First-principles data

SnCa3S4 (space group P4/mmm), 6 GPa by B1WC -> calculated E_g^dir 0.655 eV
CuGe2P3 (space group Cc), (010) surface, 17.0 Å film by HSE06 -> calculated E_g^dir 0.979 eV; vs experimental value: bulk CuGe2P3 (E1, F-43m): optical gap 0.9 eV (powder, 300 K, diffuse reflection)
hexagonal ZnSe by WC -> calculated E_g^dir 1.540 eV; vs experimental value: band gap 2.83 eV (wurtzite)
ZrSnNa2Se4 (space group P2/m) by r2SCAN0 -> calculated E_g^dir 1.167 eV
Ni2GeO6 (space group C2/m) by LDA+U -> calculated E_g^dir 1.438 eV
Al5GaPAs5 (space group P3m1) by vdW-DF2 -> calculated E_g^dir 1.379 eV
Ga2F3 (space group C2/m) by MS-PBEl -> calculated E_g^dir 3.089 eV
LiBSe2 (space group I-42d), 1.5 GPa by r2SCAN0 -> calculated E_g^dir 3.633 eV
Cd4K2Cs2AsP3 (space group Cm), 2 GPa by HSE06 -> calculated E_g^dir 1.032 eV
BVO4 (space group I4_1/amd) by mBJ -> calculated E_g^dir 1.774 eV
Cu2O3 (space group Fdd2), (110) surface, 11.2 Å thick film by mBEEF (remark: doubtful: the gap is so narrow that the bands may be crossed or inverted) -> calculated E_g^dir 0.120 eV
GaIn3Se4 (space group R3m) by evGW0@PBEsol -> calculated E_g^dir 1.152 eV
B7P3As2Sb2 (space group R3m) by B3LYP -> calculated E_g^dir 2.595 eV
PbCdF6 (space group R-3), lattice parameters set to ZnPbF6 values by vdW-DF-cx -> calculated E_g^dir 2.534 eV
CdBe2HgSe4 (space group I-42m) by DD-RSH-CAM -> calculated E_g^dir 2.175 eV
BiOF (space group R-3m) by PBEsol -> calculated E_g^dir 3.095 eV; vs experimental value: BiOF (P4/nmm): band gap 3.4 eV
AlB2P3 (space group P3m1), ε_[0001] = -1.5%, uniaxial by OFR2 -> calculated E_g^dir 1.563 eV
C12Cl8N4S2 (space group C2/m) by r2SCANh (remark: doubtful) -> calculated E_g^dir 0.830 eV
Pb3Si2O7 (space group R-3c) by MS-PBEl -> calculated E_g^dir 2.725 eV
Sn2ZrSSe5 (space group P3m1), lattice parameters set to TiSn2SSe5 values by HSE06 -> calculated E_g^dir 1.542 eV
TaRb3O8 (space group I-42m) by SCAN -> calculated E_g^dir 4.034 eV
In2Cu2Te3S (space group C2), ε_[001] = +2.4%, uniaxial by PBEsol (remark: doubtful: the gap is so narrow that the bands may be crossed or inverted) -> calculated E_g^dir 0.098 eV
Ga4CdAs4Se (space group Cm), lattice parameters set to CdGa4P4Se values by HSE06 -> calculated E_g^dir 1.820 eV, hole conductivity effective mass (directional harmonic mean) 0.191 mₑ
InHg2LiSe2S2 (space group P-4), (001) plane strained biaxially by -1% by r2SCAN -> calculated E_g^dir 1.011 eV
Al3B4N7 (space group R3m), 2.5 GPa by r2SCAN -> calculated E_g^dir 4.659 eV
Al2BaO4 (space group C2), under uniaxial strain of -3.6% in the [001] direction, other dimensions fixed by PBEsol -> calculated E_g^dir 4.503 eV; vs experimental value: Al2BaO4 (P63): optical gap 6.5 eV (roughly, at 10 K, by ultraviolet excitation spectroscopy, on a powder)
TiZrSr2O6 (space group C2/m), (001) plane strained biaxially by +1.6% by LDA+U -> calculated E_g^dir 2.762 eV
fluorite-type SrCl2 (space group Fm-3m), (111) plane strained biaxially by -2.4% by HSE03 -> calculated E_g^dir 6.571 eV; vs experimental value: unstrained SrCl2 (Fm-3m): band gap 7.5 eV (Cl K and L2)
Cs2Hg2Br2I3Cl (space group Pm), +1.6% uniaxial strain along [001] by evGW0@r2SCAN (remark: doubtful: the cell may not be fully relaxed) -> calculated E_g^dir 4.294 eV
HfAg3F7 (space group Cm), ε_[100] = +2.4%, uniaxial by HSE06 -> calculated E_g^dir 3.482 eV
Y5AgSe8 (space group I-4), +1.12% shear strain between [001] and [100] by HSE06 -> calculated E_g^dir 2.602 eV, median optical excitation energy 5.268 eV
SbSeI (space group Pnma), (001) plane strained biaxially by +0.75% by LDA -> calculated E_g^dir 1.251 eV